Simulation summary

Crystal & Symmetry & Case & observed & Theory & Result \\
\hline
Sr$_2$Zn$_3$Al$_4$Si & P$\bar{4}$m2, No. 115 & - & - & r2SCAN & density of electronic states at ε$_F$ 0.28 per eV per atom \\
ScNi$_4$P$_2$ & P4$_2$/mnm, No. 136 & - & - & r2SCAN & magnetic moment 0.00 Bohr magnetons per atom \\
alpha′-NaV$_2$O$_5$ & - & - & - & r2SCAN+U & formation enthalpy -2.42 eV/atom \\
hcp lutetium & - & - & shear modulus = 27.1 GPa (hcp, 300 K), Young's modulus = 68.6 GPa (CRC handbook value), Poisson's ratio = 0.261 (hcp), C11 = 86.2 GPa (295 K, measured values compiled by Hearmon), C12 = 32 GPa (single crystal), C13 = 28 GPa (hcp, single crystal, 300 K) & r2SCAN & G (polycrystalline average) 36.5 GPa; effective isotropic Young modulus Y 87.5 GPa; ν$_{iso}$ 0.199; second-order elastic constant C$_{11}$ 99.7 GPa; second-order elastic constant C$_{12}$ 33.7 GPa; second-order elastic constant C$_{13}$ 17.0 GPa \\
PbYBiZrO$_6$ & R3, No. 146 & - & - & HSE06 with spin-orbit coupling & fraction of the CBM spin texture along a single axis (HSE06) 99 %; conduction-band-edge spin splitting calculated with HSE06 196 meV; HSE06 band gap including spin-orbit coupling 3.69 eV; HSE06 spin-splitting energy ΔE at the VBM 10 meV; linear-in-k spin-splitting parameter of the conduction band edge from HSE06 0.93 eV Å; overall proportion of CBM spin polarization along one axis from HSE06 79 % \\
La3Ru3Zn8 & Immm & - & - & r2SCAN & La 5d projected DOS at the Fermi level (states/eV per La atom) 0.70; La 4f projected DOS at the Fermi level (states/eV per La atom) 0.090; Ru 4d projected DOS at the Fermi level (states/eV per Ru atom) 0.66; Zn 3d projected DOS at the Fermi level (states/eV per Zn atom) 0.012 \\
YPd$_9$Bi$_2$ & P4/mmm, No. 123 & - & - & r2SCAN & Y 4d electron count per atom (filled states) 1.9; centre of gravity of the occupied Y 4d states with respect to the Fermi energy -3.08 eV; Pd 4d electron count per atom (filled states) 9.3; centre of gravity of the occupied Pd 4d states with respect to the Fermi energy -2.91 eV; Bi 6s electron count per atom (filled states) 1.7; centre of gravity of the occupied Bi 6s states with respect to the Fermi energy -11.52 eV \\
Ca$_3$Cd$_2$O$_5$ & C2/m, No. 12 & - & - & G0W0@r2SCAN & theoretical smallest vertical QP gap minus fundamental QP gap (G₀W₀ without e–h interaction) 0.54 eV \\
magnesium sulphide (MgS) & F$\bar{4}$3m, No. 216 & H$_{i}$ & - & HSE06 & trap level E$_t$ − E$_v$ (1-/1+) 2.58 eV; trap depth E$_c$ − E$_t$ (1-/1+) 1.94 eV \\
Sr$_2$CaWO$_6$ & P2$_1$/c, No. 14 & electrons & - & HSE06 with spin–orbit coupling & thermoelectric power (TEP) at 300 K with doping of 1e+18 per cubic centimetre -543 μV/K; thermoelectric power (TEP) at 300 K with doping of 1e+19 per cubic centimetre -350 μV/K; thermoelectric power (TEP) at 300 K with doping of 1e+20 per cubic centimetre -186 μV/K; thermoelectric power (TEP) at 300 K with doping of 1e+21 per cubic centimetre -87 μV/K \\
Ga$_4$OSe$_5$ & P1, No. 1 & - & - & r2SCAN & magnetic moment 0.00 Bohr magnetons per atom \\
PbCd$_2$Se$_3$ & Imm2, No. 44 & - & - & PBEsol & softest optical mode frequency at q = 0 (negative if unstable) 20.86 cm^-1; average high-frequency dielectric constant 7.669; static refractive index n(0) averaged over directions 2.769 \\